Simulation summary

At the PBEsol+DMFT level, intermetallic NiAuIn (Imma) shows an electronic heat capacity coefficient γ of 3.597 mJ/(mol K²). According to PBEsol+DMFT, intermetallic HfRh2Zn (Fm-3m) (lattice parameters set to HfAu2Zn values) has an electronic heat capacity coefficient γ of 3.484 mJ/(mol K²). According to DFT (r2SCAN), KLi2Ga2Ge2 (R-3m) has an energy above hull of 2 meV/atom, a cohesive energy of 2.83 eV/atom, a states at Fermi level of 0.17 per eV per atom, an unenhanced Sommerfeld coefficient of 2.87 mJ/(mol K²) and a density of 3.90 g/cm³. According to DFT (r2SCAN), MnAl (P4/nmm) has an energy above hull of 169 meV/atom, a cohesive energy of 3.57 eV/atom, a states at Fermi level of 0.40 per eV per atom, an unenhanced Sommerfeld coefficient of 1.88 mJ/(mol K²) and a density of 4.80 g/cm³. Experimentally, MnAl (τ (L1_0), P4/mmm) has a density of 5.2 g/cm³. According to PBEsol+DMFT, InCoSb (F-43m) has an electronic heat capacity coefficient γ of 5.772 mJ/(mol K²). At the PBEsol+DMFT level, tantalum vanadium carbide (Ta3VC2) (Pm) shows an electronic heat capacity coefficient γ of 4.752 mJ/(mol K²). At the DFT (r2SCAN) level, intermetallic La5PtAg2 (Pbam) shows an energy above hull of 48 meV/atom, a cohesive energy of 4.32 eV/atom, a states at Fermi level of 1.12 per eV per atom, an unenhanced Sommerfeld coefficient of 21.04 mJ/(mol K²), a density of 7.64 g/cm³ and a formation energy with spin-orbit coupling of -0.436 eV/atom. According to DFT (r2SCAN), yttrium ruthenium boride (YRu3B2) (P6/mmm) has an energy above hull of 9 meV/atom, a cohesive energy of 6.40 eV/atom, a states at Fermi level of 0.60 per eV per atom, an unenhanced Sommerfeld coefficient of 8.46 mJ/(mol K²) and a density of 8.76 g/cm³. Experimentally, YRu3B2 (P6/mmm) has a Sommerfeld coefficient of 14.88 mJ/(mol K²) (at a low temperature, from the heat capacity, on a polycrystal). At the DFT (r2SCAN) level, yttrium boride (YB6) (Pm-3m) shows an energy above hull of 13 meV/atom, a cohesive energy of 6.36 eV/atom, a states at Fermi level of 0.11 per eV per atom, an unenhanced Sommerfeld coefficient of 1.89 mJ/(mol K²) and a density of 3.73 g/cm³. When YB6 (Pm-3m) is measured, the Sommerfeld coefficient is 3.99 mJ/(mol K²) (cubic, single crystal, normal state, approximate, specific heat) and the density is 3.723 g/cm³ (X-ray density). According to DFT (r2SCAN), intermetallic Ca3Au4Zn2In2 (P-3m1) has an energy above hull of 67 meV/atom, a cohesive energy of 3.12 eV/atom, a states at Fermi level of 0.41 per eV per atom, an unenhanced Sommerfeld coefficient of 10.7 mJ/(mol K²), a density of 8.35 g/cm³ and a formation energy with spin-orbit coupling of -0.607 eV/atom. According to DFT (r2SCAN), intermetallic Mg6PdIn (P4/mmm) has an energy above hull of 45 meV/atom, a cohesive energy of 2.32 eV/atom, a states at Fermi level of 0.30 per eV per atom, an unenhanced Sommerfeld coefficient of 5.60 mJ/(mol K²) and a density of 3.80 g/cm³. According to DFT (r2SCAN), intermetallic SrAgAu2Al (I-4m2) has an energy above hull of 94 meV/atom, a cohesive energy of 3.53 eV/atom, a states at Fermi level of 0.32 per eV per atom, an unenhanced Sommerfeld coefficient of 3.75 mJ/(mol K²), a density of 9.21 g/cm³ and a formation energy with spin-orbit coupling of -0.523 eV/atom.